DFT results

We ran r²SCAN on rhombohedral Y3Fe8Ni (R-3m, #166) and found that its density of states at the Fermi level is 0.54 per eV per atom. When triclinic Co2GeO3 (P-1, #2) (600 K) is calculated with r2SCAN+U, the lattice thermal conductivity is 2.4 W/m-K, the lattice thermal conductivity κ_l in the absence of isotopic disorder is 2.4 W/m-K, the κ_L at 100 nm grain size is 1.9 W/m-K, the lattice thermal diffusivity (D_lat) is 0.75 mm²/s, the constant-volume volumetric heat capacity ρc_v is 3.14 MJ/(m³ K) and the C_v-weighted anharmonic phonon linewidth as % of frequency is 6.6. When cubic Zn4OTe3 (P-43m, #215) (+1.5% (001) biaxial strain) is calculated with PET-OMAD-S (machine-learned potential), the frequency of the lowest Γ-point optical mode (negative values denote imaginary frequencies) is 62.43 1/cm. We ran r2SCAN+rVV10 on Na4OI2 (001) covered by PtCoO2 (0001), lattice match 2 and found that its shortest distance across the interface is 2.60 Å and its interfacial dipole shift is 2.45 eV. When orthorhombic LiPaGeS4 (Imma, #74) is calculated with r²SCAN, the number of 6d electrons per protactinium atom in filled states is 2.7, the number of 5f electrons per protactinium atom in filled states is 1.6, the centre of gravity of the occupied Pa 5f states with respect to the top of the valence band is -1.87 eV, the number of 4s electrons per germanium atom in filled states is 1.9, the centre of gravity of the occupied Ge 4s states with respect to the top of the valence band is -5.84 eV and the number of 4p electrons per germanium atom in filled states is 1.7. When orthorhombic Sr3AgFe2O8 (Pmm2, #25) is calculated with HSE06, the maximum absolute local magnetic moment on Fe (atomic-sphere integration) is 3.61 Bohr magnetons. We ran r2SCAN+rVV10 with HSE06 band edges on a gallium-on-calcium antisite in tetragonal CaGa2Se4 (I422, #97) (at the defect's most favorable μ limit) and found that its defect formation energy E^f for a mid-gap Fermi level is 1.07 eV. When rhombohedral Zn2Ni3SbO8 (R-3m, #166) is calculated with r2SCAN+U, the 11 component of the elastic stiffness tensor in Voigt notation is 265 GPa, the 12 component of the elastic stiffness tensor in Voigt notation is 134 GPa, the 13 component of the elastic stiffness tensor in Voigt notation is 112 GPa, the 33 component of the elastic stiffness tensor in Voigt notation is 314 GPa, the 44 component of the elastic stiffness tensor in Voigt notation is 69.7 GPa and the 14 component of the elastic stiffness tensor in Voigt notation is 20.8 GPa. We ran r2SCAN+rVV10 on orthorhombic LaTiAs2 (Pnma, #62) and found that its V/N is 22.9 Å³/atom. When tetragonal Nb8Ag (I4/mmm, #139) ((001)-plane biaxial strain: +1%, cell clamped out of plane) is calculated with r²SCAN, the density of states within about 0.2 eV of the Fermi energy is 0.953 states/eV per atom, the strain-induced change in total energy is 4.175 meV atom⁻¹ and the average of the two in-plane principal stresses (tension taken as positive) is 3.559 GPa. When Ta8AgAu3 (P1) is calculated with r²SCAN, the density of states within about 0.4 eV of the Fermi energy is 0.756 states/eV per atom and the alloy formation enthalpy from the C2/m parent compounds Ta2Au and Ta2Ag is -1.785 meV atom⁻¹. When cubic LiZnGa3As4 (P-43m, #215) is calculated with r2SCAN+rVV10, the ρ_calc is 5.18 g/cm3 and the cohesive energy is 3.20 eV atom⁻¹. We ran r2SCAN+rVV10 on BaZrO3 (110) covered by cubic CdS (110) and found that its ideal work of separation is 1.18 J/m2, its shortest distance across the interface is 2.43 Å and its interfacial dipole shift is 0.95 eV. When triclinic C11H8BrN3O (P-1, #2) is calculated with r2SCAN+rVV10, the V/N is 10.4 Å³/atom. As measured, C11H8BrN3O (P-1) has a volume of 10.68 Å³/atom (120 K, diffraction). When an arsenic monovacancy in cristobalite-type BAsO4 (I-4, #82) is calculated with r2SCAN with HSE06 band edges (remark: further charges may be stable), the zero-phonon line energy E_ZPL for capture of an electron by the defect with charge 0 is 3.43 eV, the relaxation energy for electron capture in charge state 0 is 1.11 eV, the PL peak position for radiative electron capture by the 0 charge state is 2.32 eV and the luminescence band width at room temperature for capture of an electron by the defect with charge 0 is 0.79 eV. We ran r²SCAN on orthorhombic HfMnSi2 (Pbam, #55) and found that its total magnetic moment per atom is 0.00 μ_B/atom.